Computed values

In experiments on GaCuS2 (I-42d), the bulk modulus is 97 GPa. At the GGA-PBEsol level, chalcopyrite GaCuS$_{2}$ in I$\bar{4}$2d shows a K$_{0}$ of 87 GPa.
At the HSE level, LaPdBi in F-43m shows a net spin moment of 0.0 μB per atom.
At the r²SCAN level, NaCl-type PaC shows a mean atomic volume of 16 Å3/atom.
At the r²SCAN level, PtSrP in P6$_{3}$/mmc shows an E$_{f}$ of -1.2 eV per atom.